When Ag4Au9 in Fm-3m, no. 225 is calculated with DFT-r2SCAN, the mean atomic volume is 17.9 Å³ per atom. We ran rVV10 on BiInSb2S6 in R3m and found that its mean atomic volume is 25.0 Å³ per atom. When Ga3AlPAs3 in R3m, no. 160 (at 2 GPa) is calculated with GFN1-xTB (tight binding), the mean atomic volume is 22.3 Å³ per atom. When ordered Sn0.5Ge0.5S in Pm, no. 6 is calculated with rev-vdW-DF2, the mean atomic volume is 23.4 Å³ per atom. We ran r2SCAN+rVV10 on NaMnBi in P4/nmm, no. 129 and found that its mean atomic volume is 25.7 Å³ per atom. When Ca3AgAl3 in C2/m is calculated with DFT-r2SCAN, the mean atomic volume is 25.9 Å³ per atom. We ran PET-MAD-S 1.6 (machine-learned potential) on Li3SeH in Pm-3m and found that its mean atomic volume is 12.2 Å³ per atom. In experiments on Ni2Si (Pnma), the volume is 10.92 Å³/atom (diffraction). When orthorhombic dinickel silicide is calculated with DFT-r2SCAN, the mean atomic volume is 10.7 Å³ per atom. When Ca4PCl5 in C2/m (-1% uniaxial strain along [100]) is calculated with DFT-r2SCAN, the mean atomic volume is 27.3 Å³ per atom. Experiment gives C6H8Cl3NO (P21/c) a volume of 12.38 Å³/atom (299 K, diffraction). When C6H8Cl3NO in P2_1/c, no. 14 is calculated with r2SCAN+rVV10, the mean atomic volume is 11.9 Å³ per atom. When Ta4Nb3W in P4/mmm, no. 123 (uniaxially strained by +1.6% along [100]) is calculated with PET-MAD-S 1.6 (machine-learned potential), the mean atomic volume is 17.9 Å³ per atom. We ran PBEsol+D3(BJ) on AuCd2InSe4 in Cm, no. 8 and found that its mean atomic volume is 26.4 Å³ per atom. We ran HISS on Sn3Si4C3 in R3m, no. 160 (+2% (0001) biaxial strain) and found that its mean atomic volume is 18.0 Å³ per atom. When Cd2HgS3 in Imm2, no. 44 is calculated with Stillinger-Weber (force field), the mean atomic volume is 24.9 Å³ per atom. When SrMg5Bi4 in P-3m1, no. 164 is calculated with r2SCAN+rVV10, the mean atomic volume is 29.6 Å³ per atom. We ran DFT-r2SCAN on MgSnAsP in I212121 and found that its mean atomic volume is 26.3 Å³ per atom. When K3(CO3)2 in Pnnm is calculated with DFT-r2SCAN, the mean atomic volume is 16.9 Å³ per atom. When vanadium(III) oxyfluoride (VOF) in Pmn2_1, no. 31 is calculated with r2SCAN+U, the mean atomic volume is 11.0 Å³ per atom. When Ta7Co6 in R-3m, no. 166 (uniaxially strained by +1% along [0001]) is calculated with DFT-r2SCAN, the mean atomic volume is 14.1 Å³ per atom. We ran DFT (LDA) on SbSO3F in P2_1/m, no. 11 and found that its mean atomic volume is 15.4 Å³ per atom. We ran rigid-ion Morse (force field) on SrMgO2 in P4/nmm, no. 129 and found that its mean atomic volume is 14.1 Å³ per atom. We ran r2SCAN+rVV10 on CsCeThTe6 in Amm2, no. 38 and found that its mean atomic volume is 38.0 Å³ per atom. Experiment gives unstrained CdSe (P63mc) a volume of 28.05 Å³/atom (diffraction). When zincblende cadmium selenide (uniaxially strained by +3% along [110]) is calculated with PBE0, the mean atomic volume is 29.1 Å³ per atom. We ran DFT-r2SCAN on ErPdCu4 in F-43m and found that its mean atomic volume is 14.1 Å³ per atom.